Simulation summary

Formula; Space group; Case; Method; Remark; Result; lab value
NbMoCN; P-6m2, hexagonal; -; HSE06; -; electronic DOS in a window of about ±0.4 eV centered on the Fermi energy 0.265 states/eV per atom; -
AuMnS2; R-3m, rhombohedral; using the AuCoS2 cell parameters; r2SCAN; doubtful: the cells may be in different spin or electronic states, so their differences needn't come from the stated change; electronic DOS in a window of about ±0.2 eV centered on the Fermi energy 0.173 states/eV per atom; -
Ca2SnZnO4; P2/m; at 16 GPa; PBEsol; -; "onset energy of strong light absorption (abs. coeff. 10/μm) 1.714 eV; reflectance (589 nm) 24.07 %; index of refraction n for 589 nm light 2.548; Im(ñ) at 589 nm 0.913; index of refraction n for 193 nm light 2.109; Im(ñ) at 193 nm 1.381"; -
LaCuAl2Si; I4mm, tetragonal; -; r2SCAN; -; "L* (CIELAB colour) 78; colour parameter a* -1; CIE b* -3; C*_ab 3"; -
Ni2RuInB; P4/mmm, tetragonal; -; r2SCAN; -; "boron electric field gradient (V_zz) -0.28 ×10²¹ V/m²; B quadrupolar asymmetry parameter η_Q 0.00; abs(C_Q) for B 0.274 MHz; B NQR frequency ν_NQR (highest line) 0.137 MHz"; -
NaLuS2; R-3m, rhombohedral; substitutional P impurity at the S site (P_S); r²SCAN with HSE06 band edges; further charges may be stable; "ε(3+/2+) − E_v 0.39 eV; E_c − ε(3+/2+) 2.89 eV; ε(0/−) − E_v 1.31 eV; E_c − ε(0/−) 1.97 eV"; -
CsSCN; Pnma; -; r²SCAN+rVV10; -; "C11 21.1 GPa; C12 8.6 GPa; C13 18.0 GPa; C22 29.7 GPa; C23 7.0 GPa; C33 33.9 GPa"; -
Hf3TeCl7; Cm, monoclinic; -; r²SCAN+rVV10; -; "ΔE_hull 32 meV atom⁻¹; E_coh 4.74 eV per atom; theoretical density 5.06 g/cm^3; formation energy with SOC -1.855 eV per atom"; -
MgBe2H6; C2/c, monoclinic; -; r2SCAN; -; "theoretical density 1.03 g/cm^3; energy above the lowest-energy combination of other phases 18 meV atom⁻¹; E_coh 2.72 eV per atom"; -
AgBiP2S6; P-1, triclinic; substitutional As impurity at the S site (As_S), Wyckoff position 2i (0.32, 0.3, 0.03); r²SCAN+rVV10 with HSE06 band edges; -; ZPL (e⁻ capture at q = +1) 1.01 eV; -
PdAgAuSn2; P4/nmm, tetragonal; -; r2SCAN; -; "average Bader volume of Pd 20.7 Å3; average Bader volume of Ag 17.6 Å3; average Bader volume of Au 22.1 Å3; average Bader volume of Sn 20.2 Å3"; -
SiAsSe3; R-3, rhombohedral; -; r²SCAN+rVV10; -; atomic volume 25.8 Å³ per atom; -
BaSrCa2Te4; P2/m, monoclinic; -; r²SCAN+rVV10; -; "lattice vibrational free energy at 50 K 19 meV atom⁻¹; lattice vibrational free energy at 100 K 12 meV atom⁻¹; lattice vibrational free energy at 200 K -16 meV atom⁻¹; lattice vibrational free energy at 298 K -57 meV atom⁻¹; lattice vibrational free energy at 600 K -224 meV atom⁻¹; lattice vibrational free energy at 1000 K -505 meV atom⁻¹"; -
CdGeN2; Pna21; -; r2SCAN; without LO-TO splitting; highest-frequency Γ mode without LO–TO splitting 806 1/cm; -
Pb6B10O21; P-1, triclinic; -; r2SCAN; -; bulk modulus K 43 GPa; -
Li2Sr2Nb3O10; I4/mmm, tetragonal; -; r2SCAN; -; "theoretical density 5.03 g/cm^3; energy above the lowest-energy combination of other phases 10 meV atom⁻¹; E_coh 6.19 eV per atom; total DOS at the Fermi energy 0.19 per eV per atom"; -
As2TeSe2; R-3m, rhombohedral; -; r²SCAN+rVV10; -; "arsenic electric field gradient (V_zz) 0.79 ×10²¹ V/m²; As quadrupolar asymmetry parameter η_Q 0.00; abs(C_Q) for As 5.91 MHz; As NQR frequency ν_NQR (highest line) 2.95 MHz; tellurium electric field gradient (V_zz) 16.4 ×10²¹ V/m²; Te quadrupolar asymmetry parameter η_Q 0.00"; -
huntite-type TbAl3(BO3)4; -; -; r2SCAN; -; "theoretical density 4.38 g/cm^3; energy above the lowest-energy combination of other phases -12 meV atom⁻¹"; -
LaN(100) [Fm-3m]/NaI(110) [Fm-3m] heterojunction; -; -; r²SCAN+rVV10 with HSE06 band edges; -; "valence band lineup (film measured from the substrate) 2.12 eV; conduction band lineup (film measured from the substrate) -1.71 eV"; -
Na2SrP4O12; P4/nbm; at 300 K; r2SCAN; -; "phonon frequency at 50% of cumulative κ_lat (grain size 100 nm) 92 1/cm; phonon frequency at 90% of cumulative κ_lat (grain size 100 nm) 502 1/cm"; -
Mo2RuPd; I4/mmm; -; r2SCAN; -; "molybdenum electric field gradient (V_zz) 1.51 ×10²¹ V/m²; Mo quadrupolar asymmetry parameter η_Q 0.00; abs(C_Q) for Mo 0.802 MHz; Mo NQR frequency ν_NQR (highest line) 0.241 MHz; ruthenium electric field gradient (V_zz) 0.09 ×10²¹ V/m²; Ru quadrupolar asymmetry parameter η_Q 0.00"; -
FeSn(10-10) [P6/mmm]/Cu(111) [Fm-3m] interface, fit 2; -; -; r²SCAN+rVV10; -; "work of separation (WoS) 2.42 J m⁻²; minimum distance across the interface d_min 2.53 Å; work function difference (film minus the substrate) -0.546 eV"; -
Zr4GeAs; P4/mcc, tetragonal; -; r2SCAN; -; ΔE_f -0.91 eV per atom; -
HfGaAl; Cmmm, orthorhombic; -; r2SCAN; -; "average net Bader charge per Hf atom 0.95 e; average net Bader charge per Ga atom -0.86 e; average net Bader charge per Al atom -0.09 e"; -
Fe4NiPd3 (101) surface; I4/mmm, tetragonal; -; r2SCAN; -; surface energy per unit area 1.87 J m⁻²; -
Y4ZnGa3; Pmm2, orthorhombic; -; r2SCAN; -; "C11 121 GPa; C12 61.6 GPa; C13 35.3 GPa; C22 86.0 GPa; C23 46.9 GPa; C33 130 GPa"; -
MgZnSi; F-43m, cubic; -; PBEsol; -; Debye temperature from elastic wave velocities 373.2 K; -
KLaGeS4; P21, monoclinic; neutral Ge-on-S antisite defect (Ge_S) (site 3 of 4), 28-atom supercell, referenced to the pure elements; LDA; doubtful: it includes the strain energy of another functional's geometry; E_f 3.87 eV; -
Si65N35 glass (2.403 g/cm3); -; -; r²SCAN+rVV10; a learned potential made the glass; calculated pressure -5.3 GPa; -
C2H6CdCl2N10; P21/c; -; r²SCAN+rVV10; -; atomic volume 11.3 Å³ per atom; volume 11.79 Å³/atom (296 K, diffraction)
Co2NiSi3 (10-10) surface; P-3m1, trigonal; 13.5-Å-thick slab; r²SCAN+rVV10; -; electron work function 5.03 eV; -
ScGa7N8; Cm, monoclinic; n-type conduction; r²SCAN with spin–orbit coupling; -; "absolute Seebeck coefficient S(T = 900 K) at doping level N = 1e+18 cm⁻³ -438 μV K⁻¹; absolute Seebeck coefficient S(T = 900 K) at doping level N = 1e+19 cm⁻³ -245 μV K⁻¹; absolute Seebeck coefficient S(T = 900 K) at doping level N = 1e+20 cm⁻³ -91 μV K⁻¹"; -